First-principles data

Experimentally, unstrained NaBr (Fm-3m) has a band gap of 7.1 eV. When rock-salt NaBr in Fm-3m (-1% biaxial strain in the (110) plane) is calculated with DFT-HSE06, the theoretical lowest direct band-gap energy E_dir is 5.278 eV.

When AgKSe in P4/nmm, tetragonal is calculated with r2SCAN+rVV10, the formation energy from the elements is -0.8 eV atom⁻¹.

We ran DFT-r2SCAN on Sr2MgH6 in P-3m1 (no spin) and found that its volume is 12 Å³/atom.

When CrNaF₆ in R3̄, rhombohedral (species: CrF5) is calculated with r2SCAN+U, the energy to give off solid CrF5 is 0.68 eV per formula unit of CrF₅ and the mass loss as CrF₅ in the first decomposition step is 77.8 %.

We ran DD-r2SCANH with spin-orbit coupling on Li2YReO6 in R3 and found that its theoretical energy band gap is 4.1 eV.

When KMn2O4 in C2/m is calculated with r2SCAN+U, the D_calc is 3.71 g/cm³ and the formation energy with respect to competing phases is 14 meV per atom.

We ran DFT-r2SCAN on K₃RbCl₅ in C2/m, monoclinic and found that its formation energy from the elements is -2.0 eV atom⁻¹.

When TiSiC₂ in P4̄m2, tetragonal (biaxially strained by -2% in the (110) plane) is calculated with PET-OMat-S (machine-learned potential), the strain energy is 5.542 meV per atom and the ⟨σ∥⟩ (tension positive) is -3.945 GPa.

We ran PBEsol against the same structure on TlLiO₂ in I4₁/amd, tetragonal (compare: structure) and found that its PBEsol total energy minus that of the lower structure in the attempt's report is 30 meV per atom.

When the (100) surface of rock-salt LaSb in Fm-3m is calculated with RPBE, the non-dissociative N₂ adsorption energy with the RPBE functional is -0.10 eV and the RPBE energy of N₂ fragments coadsorbed on neighboring sites is 1.22 eV.

When NiCo₄ in R3̄m, rhombohedral is calculated with DFT-r2SCAN, the formation energy from the elements is 0.0 eV atom⁻¹.

Experimentally, SiO2 (P3221) has a volume of 12.56 Å³/atom (diffraction). When α-quartz SiO2 in P3221 is calculated with DFT-PBEsol, the volume is 13 Å³/atom.